At the DFT (LDA) level, strontiofluorite (strontium fluoride) (SrF2) shows an isotropically averaged linear thermal expansion coefficient (TEC) at 300 K of 15.26 10⁻⁶/K, a macroscopic Grüneisen parameter at 300 K of 1.596, a molar heat capacity at constant pressure and 300 K of 68.64 J/(mol K) and an entropy at 298.15 K of 77.94 J/(mol K). Measurements on it find a linear thermal expansion coefficient of 18.4 10⁻⁶/K (fluorite, 300 K), a Grüneisen parameter of 1.637 (fluorite, 295 K), a heat capacity of 68.4 J/(mol K) (274 K) and a standard entropy of 82.1 J/(mol K) (298 K).

According to DFT-PBEsol, LaSn$_2$Pb (No. 123) has an isotropically averaged linear thermal expansion coefficient (TEC) at 300 K of 17.34 10⁻⁶/K, a macroscopic Grüneisen parameter at 300 K of 2.052, a molar heat capacity at constant pressure and 300 K of 103.16 J/(mol K) and an entropy at 298.15 K of 200.12 J/(mol K).

At the DFT-PBEsol level, SnGeO4 (I41md) shows an isotropically averaged linear thermal expansion coefficient (TEC) at 300 K of 5.606 10⁻⁶/K, a macroscopic Grüneisen parameter at 300 K of 1.159, a molar heat capacity at constant pressure and 300 K of 110.28 J/(mol K) and an entropy at 298.15 K of 100.74 J/(mol K).

According to DFT-PBEsol, bcc potassium (K) (remark: doubtful) has an isotropically averaged linear thermal expansion coefficient (TEC) at 300 K of 63.49 10⁻⁶/K, a macroscopic Grüneisen parameter at 300 K of 1.196, a molar heat capacity at constant pressure and 300 K of 27.07 J/(mol K) and an entropy at 298.15 K of 62.30 J/(mol K). Experiment gives it a linear thermal expansion coefficient of 84 10⁻⁶/K (A2 (bcc), 273 to 323 K), a Grüneisen parameter of 1.34 (298 K, from thermal expansion data), a heat capacity of 29.6 J/(mol K) (298.15 K, evaluated compilation) and a standard entropy of 65 J/(mol K) (298 K).